{"formula": "praseodymium pentaphosphide", "sg": "No. 11", "xc": "HSE06", "remark": "4f levels left out", "calculated band gap [eV]": 0.53}
{"formula": "Ba5Mo2N7", "sg": "P-1", "xc": "HSE06", "calculated band gap [eV]": 1.68}
{"formula": "Na3Ca2ReO6", "sg": "No. 12", "xc": "HSE06", "calculated band gap [eV]": 1.83}
{"formula": "BaAgP", "sg": "No. 194", "xc": "HSE06", "calculated band gap [eV]": 0.75}
{"formula": "Cd2PtAg", "sg": "P4/mmm", "case": "on the lattice of Mg2PtAg", "xc": "LDA+SOC", "calculated band gap [eV]": 0.00}
{"formula": "SrMgPt2Sn", "sg": "No. 119", "xc": "r2SCAN+D3(BJ)+SOC", "calculated band gap [eV]": 0.00}
{"formula": "IrNb3(PO4)6", "sg": "R3", "xc": "HSE06", "calculated band gap [eV]": 2.36}
{"formula": "KIn2Sn2Cl7", "sg": "Imm2", "xc": "HSE06", "calculated band gap [eV]": 2.43}
{"formula": "AgGaGeSe4", "sg": "No. 82", "xc": "PBEsol", "calculated band gap [eV]": 1.02, "expt.": "Ag0.5Ga0.5Ge0.5Se2 (alloy, I-42d): band gap 1.85 eV (optical absorption)"}
{"formula": "Rb2K2V2O7", "sg": "C2/m", "xc": "HSE06", "calculated band gap [eV]": 5.07}
{"formula": "Ca4Ru6O19", "sg": "I23", "xc": "HSE06", "calculated band gap [eV]": 1.78}
{"formula": "BaHgF4", "sg": "No. 15", "xc": "HSE06", "calculated band gap [eV]": 4.49}
{"formula": "Sr5Ta4O15", "sg": "P-3m1", "xc": "HSE06", "calculated band gap [eV]": 4.45, "expt.": "band gap 4.75 eV (hexagonal, powder)"}
{"formula": "C15H15ClN2O3", "sg": "No. 2", "xc": "HSE06", "calculated band gap [eV]": 3.84}
{"formula": "Hf4CO", "sg": "No. 109", "xc": "r²SCAN", "calculated band gap [eV]": 0.00}
{"formula": "NaCeZrS4", "sg": "No. 74", "xc": "r2SCAN+rVV10", "calculated band gap [eV]": 0.00}
{"formula": "Ba2LuNpO6", "sg": "No. 225", "xc": "HSE06", "calculated band gap [eV]": 3.03}
{"formula": "ordered In0.25Al0.75As0.25Sb0.75", "sg": "No. 160", "case": "on the lattice of GaAl3AsSb3", "xc": "PBEsol", "calculated band gap [eV]": 0.00}
{"formula": "CsAg2I2Br", "sg": "P21/m", "xc": "r2SCAN+rVV10", "calculated band gap [eV]": 2.37}
{"formula": "CuSn2", "sg": "No. 225", "xc": "r²SCAN", "calculated band gap [eV]": 0.00}
{"formula": "Ag8Te2S", "sg": "C2/m", "xc": "HSE06", "calculated band gap [eV]": 0.00}
{"formula": "B2TeO6", "sg": "No. 148", "xc": "HSE06", "calculated band gap [eV]": 5.16}
{"formula": "ThPaN3", "sg": "No. 62", "xc": "HSE06", "calculated band gap [eV]": 3.20}
{"formula": "MoNi", "sg": "No. 51", "xc": "TM", "calculated band gap [eV]": 0.00}
{"formula": "Zr3SnSe6Te2", "sg": "P1", "case": "at 3 GPa", "xc": "HSE06+D3(BJ)", "calculated band gap [eV]": 0.00}
{"formula": "K3B6O10Br", "sg": "No. 160", "case": "on the r2SCAN structure", "xc": "HLE17", "calculated band gap [eV]": 6.63}
{"formula": "Ga2AlP3", "sg": "I-4m2", "case": "+1.5% biaxial strain in the (001) plane, other dimensions held", "xc": "DSH", "calculated band gap [eV]": 2.29}
{"formula": "Mg3PdGa2Al3", "sg": "P-62m", "xc": "HSE06", "calculated band gap [eV]": 0.00}
{"formula": "Na2Cu2PaSe4", "sg": "No. 12", "xc": "HSE06", "calculated band gap [eV]": 1.60}
{"formula": "Ti2WRu(110) slab", "sg": "No. 123", "case": "4.3 Å film", "xc": "HSE06", "calculated band gap [eV]": 0.00}
{"formula": "V2WTi", "sg": "Fm-3m", "case": "at 3 GPa", "xc": "HSE06", "calculated band gap [eV]": 0.00}
{"formula": "Ba2UOsO8", "sg": "No. 2", "xc": "r²SCAN", "calculated band gap [eV]": 0.65}